Calculated properties

formula	symmetry	system	theory	result	experiment
cubic Ge₃N₄	No. 220	-	r2SCAN meta-GGA	largest linear electro-optic coefficient 1.23 pm/V; largest product of the cubed refractive index and the Pockels coefficient 15.1 pm/V; maximum n³r/ε with ε along the applied field 1.36 pm/V; n 2.303	Ge3N4 (Fd-3m): refractive index 2.4 (Brillouin scattering combined with laser ultrasonics)
monoclinic C₁₆H₁₂N₆Pd	No. 14	-	HSE06 hybrid DFT	calculated band-gap energy 3.31 eV	-
B20 RuGe	No. 198	Ge 3d5/2 level	HSE06 hybrid DFT	core-level binding energy referenced to the VBM 28.95 eV	-
CaMgGe	Pnma	-	HSE06 with spin–orbit coupling	undoped electrical conductivity over relaxation time at room temperature 0.011 ×10¹⁸ per Ω m s; undoped electrical conductivity over relaxation time at 600 K 0.38 ×10¹⁸ per Ω m s; undoped electrical conductivity over relaxation time at 900 K 1.6 ×10¹⁸ per Ω m s	-
orthorhombic Nb₅Ni	No. 65	-	GGA-PBEsol	lowest Γ-point phonon frequency excluding acoustic modes (imaginary reported as negative) 99.87 cm⁻¹	-
hexagonal Cs₂AgAuTe₂	No. 187	-	r²SCAN+rVV10	calculated band-gap energy 0.00 eV	-
monoclinic CuRuI₆	No. 12	-	r²SCAN+D3(BJ)	E_f -0.34 eV/atom	-
rhombohedral TaSe₂	No. 166	ε_biax = +2% in the (0001) plane	rVV10	lowest Γ-point phonon frequency excluding acoustic modes (imaginary reported as negative) 131.4 cm⁻¹	-
SrRhPt	Imma	-	r2SCAN meta-GGA	electronic density of states N(EF) with SO coupling 0.53 per eV per atom	-
tetragonal YMg₂Zn₂	No. 139	-	r2SCAN meta-GGA	ε2 at 3 eV excluding the intraband (Drude) term 10; ε2 at 5 eV excluding the intraband (Drude) term 4.2	-
monoclinic Tl₃Ca₂CeS₆	No. 12	-	r²SCAN+rVV10	volume 25.6 A^3/atom	-
hexagonal Ba₃Mn₂ScO₉	No. 194	-	r²SCAN+U	resistivity × MFP, worst axis 73.1 ×10⁻¹⁶ Ω m²; transport spin polarization -98 %	-